compound	symmetry	case	functional	remark	result	expt.
BaSrAl8	P4/mmm	-	r²SCAN, from the optical spectrum	-	free-carrier plasma energy 3.93 eV	-
LaNi$_3$Si$_2$	P6/mmm, #191	-	r²SCAN	-	magnetic moment per atom 0.00 Bohr magnetons per atom	-
Lu$_2$S	P$\bar{3}$m1, #164	-	PBEsol	-	theoretical density 9.34 g/cm^3; electronic density of states at the Fermi level N(E$_F$) 0.85 per eV per atom	-
GaAl3N4	Cm	(010) surface, 6.3 Å film	PBEsol	-	surface energy per unit area 2.25 J/m2	-
α-GeTe	-	under 2 GPa pressure	r²SCAN	-	ΔV/V$_0$ -5.374 %	-
NaMnO2	I41/amd	-	a study of an altermagnet's splitting in HSE06 (with r²SCAN's k-mesh correction)	from a coarse k-mesh	average altermagnetic spin splitting (HSE06) 0.082 eV	-
Ag$_{15}$Mn$_2$O$_3$	Cm, #8	-	r²SCAN	-	theoretical density 9.39 g/cm^3; E$_{hull}$ (compound itself excluded from the hull) 58 meV/atom; E$_{coh}$ per atom 3.36 eV atom⁻¹; electronic density of states at the Fermi level N(E$_F$) 0.25 per eV per atom	-
YCrFeSi2	I-4m2	-	r²SCAN	-	formation energy per atom -0.54 eV atom⁻¹	-
Se$_4$TaTl$_3$	I$\bar{4}$3m, #217	-	PBEsol	-	absolute ratio of negative- to positive-Grüneisen mode contributions to thermal expansion at room temperature (PBEsol) 0.0 %	-
AgBi$_3$S$_5$	C2/m, #12	-	r²SCAN	-	V/N 25.0 Å3/atom	volume = 24.56 Å³/atom (293 K, diffraction)
rutile TaO2	P42/mnm	-	r²SCAN	-	V/N 11.7 Å3/atom	TaO2 (I41/a): volume = 11.31 Å³/atom (diffraction)
O$_4$SSn	Pnma, #62	-	r²SCAN	-	ε$_∞$ 3.40	-
As$_2$K$_4$Zn	R$\bar{3}$m, #166	ε$_{biax}$ = +2% in the (0001) plane	PBEsol	-	min. optical phonon freq. at Γ (imag. as negative) 34.07 cm-1	-
GdNiIrGe2	P4/nmm, #129	-	PBE+U	-	magnetic moment per atom 0.00 Bohr magnetons per atom	-
wurtzite BeO	P63mc	-	GW (G₀W₀@PBE)	-	theoretical E$_g$^dir 10.38 eV	band gap = 10.59 eV (ground-state structure, not zinc-blende; at Γ)
anatase-type O$_2$Sn	I4$_1$/amd, #141	-	PBEsol	without LO-TO splitting	maximum zone-center phonon frequency (no LO-TO splitting) 724 cm-1	O2Sn (rutile, P42/mnm): highest zone-centre phonon = 782 cm⁻¹ (single crystal, B2g, Raman active)
CaP$_2$Ru$_2$	I4/mmm, #139	-	r²SCAN	-	V/N 16.2 Å3/atom	-
Pd$_5$Pt	Pmmm, #47	-	EAM (force field)	-	isotropic shear modulus μ (Hill approximation) 57.27 GPa; Young's modulus (Voigt–Reuss–Hill average) 157.7 GPa	-
InLaPd	P$\bar{6}$2m, #189	-	r²SCAN	-	formation energy per atom -0.89 eV atom⁻¹	-
Mo3+-doped Cs$_2$NaInBr$_6$ compressed to 3 GPa	-	-	embedded-cluster CASCI(3,5) on r²SCAN orbitals	-	E(²E_g) 1.202 eV; E$_{abs}$(⁴T_2) 2.513 eV; Stokes shift of the ⁴T_2 band 0.448 eV; photon energy of the emitted light 1.202 eV	-
Ga$_2$H$_3$InP$_4$	Cmc2$_1$, #36	-	the Wannier-Mott model (on r²SCAN's masses and permittivity)	-	Wannier-Mott exciton radius 27.7 Å; exciton binding energy E$_b$ (Wannier–Mott model) 0.035 eV	-
C$_2$TaTi	P$\bar{6}$m2, #187	-	PET-OMat-S (machine-learned potential)	-	formation energy per atom -0.60 eV atom⁻¹	-
Ge with 35% Si, doped with 10^19.5 cm⁻³ Al, grown at 900 °C	-	-	VASP (PBEsol)	-	decimal logarithm of the hole number density per cubic centimetre 19.51; supersaturation of the dopant -0.416 eV	-
La2NiFeO6	C2/m	-	r²SCAN+U	-	theoretical bandgap 0.00 eV	-